AlBN2 [P-4m2], 5 GPa | r²SCAN | lowest ω_opt(Γ) (< 0 if imaginary) 250.8 cm⁻¹ | orientation-averaged phonon thermal conductivity at 300 K 145.6 W m-1 K-1 | phonon thermal conductivity κph in the plane normal to c at 300 K 168.0 W m-1 K-1 | lattice thermal conductivity in the c direction at 300 K 100.7 W m-1 K-1 | isotropic average of the lattice thermal conductivity tensor at 300 K in the absence of isotopic disorder 150.0 W m-1 K-1
RbGeCl3 [R-3] | PBEsol | calculated minimum direct band gap 3.980 eV [lab value: RbGeCl3 (P21/m): optical gap 3.9 eV (powder, UV-visible absorption edge)]
GaAl3N4 [Pm], electrons | r2SCAN + SOC | peak relaxation-time-normalized power factor at 300 K 2.2 ×10¹⁰ W/(m K² s) | peak relaxation-time-normalized power factor at 600 K 6.1 ×10¹⁰ W/(m K² s) | peak relaxation-time-normalized power factor at 900 K 11 ×10¹⁰ W/(m K² s)
A15 IrMo3, Mo 3d core level, reference: molybdenum, in space group 229 | r²SCAN | binding energy with respect to EF 227.65 eV | BE shift -0.25 eV | initial-state component of the XPS chemical shift -0.02 eV | final-state contribution to the core-level shift -0.23 eV
copper niobium oxide CuNbO3 [C2/m], under biaxial strain of +1% in the (001) plane | r²SCAN | lowest ω_opt(Γ) (< 0 if imaginary) 36.19 cm⁻¹
Sr2CoO2Cl2 [I4/mmm] | r2SCAN+U | energy above the ground-state hull 0.0 meV per atom | volumetric mass density 4.47 g/cm^3
BaGdCuTe3 [Cmcm], at 300 K | r2SCAN+rVV10 | median speed of the phonons responsible for heat conduction along the hardest heat-flow direction 1.3 km/s | median lifetime of heat-carrying phonons along the direction of lowest thermal conductivity 22 ps
CuI [P3m1] | r2SCAN+rVV10 | electron effective mass 0.25 m₀ [lab value: CuI (F-43m): electron mass 0.3 m_e (from emission band temperature shift, exciton-electron collision emission)]
2H-tungsten diselenide, sheared by +6.75% between the [1-100] and [11-20] axes | SOGGA | calculated band gap Eg 0.98 eV [lab value: WSe2 (P63/mmc): band gap 1.2 eV (n-type)]
Na3Bi(AsO4)(BO3) [P21/m] | r²SCAN | energy above the ground-state hull 26 meV per atom | cohesion energy 4.54 eV/atom | volumetric mass density 4.38 g/cm^3 | formation enthalpy with spin-orbit coupling -1.851 eV/atom
L10 FeNi, +3% strain applied along the [100] axis | PBEsol (remark: not the ground state) | average volume per atom 10.8 A^3/atom [lab value: unstrained FeNi (P4/mmm): volume 11.49 Å³/atom (diffraction)]
Sr2YAg5S6 [C2/m] | HSE06 | calculated band gap Eg 2.29 eV